Computed values

At the DFT (r2SCAN) level, Ti2Bi (space group I4/mmm) shows a sizes of spin moments (with spin-orbit coupling, Ti) of 0.42 μB and a net spin moment (with spin-orbit coupling) of 0.94 μB per formula unit.

At the DFT (r2SCAN) level, Y4IrCu3 (space group Pmm2) shows a volume of 22 Å³ per atom.

At the Hartree-Fock level, chalcopyrite zinc germanium diarsenide (+3.6% biaxial strain in the (001) plane) shows a volume of 25 Å³ per atom. As measured, unstrained ZnGeAs2 (I-42d) has a volume of 22.40 Å³/atom (diffraction).

At the DFT (r2SCAN) level, trimagnesium diarsenate (space group I-4) shows a bulk over shear modulus of 1.90, a longitudinal sound speed of 7.10 km/s, a transverse sound speed of 3.95 km/s, a mean sound speed of 4.40 km/s, a Debye temperature of 586 K and a minimum lattice thermal conductivity of 1.7 W/(m K).